Computed values

## Al2InPAs2 (P3m1)
SCAN results
average electron effective mass: 0.34 m0

## hexagonal diamond Sn
PBEsol results
average volume per atom: 34.7 A^3/atom
measured: Sn (I41/amd): volume 27.06 Å³/atom (298 K, diffraction)

## K4Sr2As2O (I4/mmm)
r2SCAN+rVV10 results
ε_s: 15.4

## SnClF (P4/nmm)
PBEsol results
density ρ: 5.04 g/cm³

## Cs2HfTe3 (C2/c)
r2SCAN+rVV10 results
enthalpy of formation: -1.23 eV/atom

## (P4N4Br8)(Br2)2 (P-1)
HSE06 results
calculated bandgap: 3.48 eV

## Zn2Ta (Fd-3m)
r2SCAN results
average volume per atom: 14.5 A^3/atom

## TiGe2O6 (P-31m)
r2SCAN results
enthalpy of formation: -2.25 eV/atom

## MnNaSb (P4/nmm)
HSE06 results
calculated bandgap: 1.31 eV

## cubic InP (F-43m), +1.5% axial strain in the [001] direction
rev-vdW-DF2 results
remark: doubtful: the gap is so narrow that the bands may be inverted
orientationally averaged effective hole mass (harmonic average): 0.061 m0
measured: unstrained InP (sphalerite, F-43m): hole mass 0.4 m_e

## SnS2 (I-42d)
LDA results
calculated bandgap: 1.60 eV
measured: SnS2 (CdI2 type, berndtite, P-3m1): band gap 2.2 eV

## Cd2Mg (P-62m), non-spin-polarized
r2SCAN results
enthalpy of formation: -0.05 eV/atom

## TaW3 (P4_2/mmc), with the lattice vectors of W3Mo
PBEsol results
electronic DOS in a window of about ±0.2 eV centered on the Fermi energy: 0.604 states/eV per atom

## CuYAsI (P-3m1)
HSE06 results
calculated minimum direct band gap: 2.13 eV

## TlLi2Sb (Fm-3m)
r2SCAN results
enthalpy of formation: -0.47 eV/atom

## CdMgO2 (P4/mmm)
PET-OMAD-S (machine-learned potential) results
polycrystalline transverse sound velocity: 3.401 km/s
Debye temperature (elastic): 500.1 K